Simulation summary

## InPbO3 (P-31m)
MACE-MPA-0 (machine-learned potential) results
single-crystal elastic constant C44: 12.41 GPa
polycrystalline Poisson's ratio ν (Hill average): 0.291
polycrystalline longitudinal sound velocity: 3.537 km/s
vt (polycrystal): 1.919 km/s
θD from elastic constants: 237.9 K

## cubic YSn3
r2SCAN+rVV10 results
E_form: -0.5 eV atom⁻¹
lab value: formation enthalpy = -0.5421 eV/atom (calorimetry)

## Rb2CeTe3 (C2/m)
HSE06 hybrid DFT results
theoretical energy gap: 1.5 eV

## AgAu6Zn4 (I-42m)
r2SCAN meta-GGA results
⟨q_Bader⟩(Ag): 0.13 e
⟨q_Bader⟩(Au): -0.42 e
⟨q_Bader⟩(Zn): 0.60 e

## Y3Te2Se (C2/m)
r2SCAN+rVV10 results
bulk modulus K: 71 GPa

## C8H10 (P2_1/c), at 1 GPa
rVV10 results
theoretical Eg^dir: 4.020 eV

## Cu5Au6In (P2/m)
r2SCAN, with independent particles results
extinction coefficient k of the film at 193 nm: 1.53
film n at 193 nm: 1.45

## Pd3Ni3GeSi5 (P4mm), -3.6% uniaxial strain along [110]
r2SCAN+rVV10 results
near-Fermi-level density of states (DOS, window half-width ≈ 0.4 eV): 0.282 states/eV per atom
E(ε) − E(0): 13.92 meV per atom
uniaxial stress σ (positive in tension): -9.408 GPa

## BaCuSb (P-6m2)
r2SCAN+rVV10 results
onset of interband transitions: 1.36 eV
αs (opaque sample): 59 %
luminous transmittance T_lum for a 10 nm thin film: 32 %
hyperbolic bandwidth: 0.00 eV
⟨ε2^inter⟩ (800–2500 nm): 0.55

## CaCd2P2 (P-3m1)
r2SCAN+SOC results
thermoelectric power of the undoped crystal at 900 K with density-of-states scattering: -596 μV/K

## BaPt2S3 (P4_12_12)
r2SCAN meta-GGA results
remark: without LO-TO splitting
top zone-centre optical mode: 445 1/cm

## KAuBr3 (C2/m), (100) surface, 21.5 Å film
PET-OMat-S+D3(BJ) (machine-learned potential) results
surface energy per unit area: 0.2 J/m²

## RbO3 (P2_1/c)
r2SCAN meta-GGA results
hydrostatic pressure coefficient of the energy gap: -19.5 meV/GPa
theoretical slope of Eg versus the natural logarithm of volume: 0.36 eV
theoretical direct-gap volume deformation potential aV: 0.14 eV
logarithmic volume derivative of the magnetic moment: 0.06
incompressibility K: 18.4 GPa

## Sr4BaTe5 (I4/mmm)
r2SCAN meta-GGA results
remark: without LO-TO splitting
top zone-centre optical mode: 141 1/cm

## V3Rh (Pm-3n), Rh 3d core level, reference: rhodium, in space group 225
r2SCAN meta-GGA results
electron binding energy with the Fermi level taken as zero: 307.87 eV
core-level shift: 0.67 eV
initial-state shift: 0.39 eV
final-state relaxation component of ΔBE: 0.27 eV

## MgSn2O5 (Cmcm), native Sn interstitial
r2SCAN with HSE06 band edges results
remark: further charges may be stable
(2+/+) charge transition level above the VBM: 3.41 eV
(2+/+) charge transition level below the CBM: 0.19 eV
(+/0) charge transition level above the VBM: 3.55 eV
(+/0) charge transition level below the CBM: 0.05 eV

## Fe3AlGe (R-3m), (10-11) surface, ending in FeAl over Ge
r2SCAN meta-GGA results
sphere-integrated magnetic moment of the topmost iron atoms: 2.70 Bohr magnetons

## Hg3Te2S (C2)
DFT (PBEsol) results
mean separation ⟨d⟩ between tellurium and its 4 closest neighbors: 2.918 Å
mean separation ⟨d⟩ between sulfur and its 4 closest neighbors: 2.757 Å

## SnHPO3 (Cc)
r2SCAN+rVV10 results
theoretical minimum vertical gap between the valence and conduction bands: 4.03 eV
theoretical band gap with SOC: 3.72 eV

## Sc2SbSe (R-3m)
r2SCAN meta-GGA results
Se 4p PDOS per atom integrated over occupied states: 4.8
mean energy of the filled selenium 4p states measured from the Fermi level: -5.10 eV

## K3Ca2PuO6 (C2/m)
r2SCAN+U results
Pu magnetic moment: 2.82 Bohr magnetons

## CaCu2SiS4 (I-42m)
r2SCAN meta-GGA results
remark: signs depend on the cell's orientation
linear electrooptic coefficient r41 (electronic only): 0.57 pm/V
linear electrooptic coefficient r63 (electronic only): 0.53 pm/V

## Ti2Ir3Al2 (R-3m)
r2SCAN meta-GGA results
product of resistivity and electron mean free path along the least favourable axis: 20.1 ×10⁻¹⁶ Ω m²

## CdAlBiTe (Pmn21)
r2SCAN+rVV10 results
E_form: -0.2 eV atom⁻¹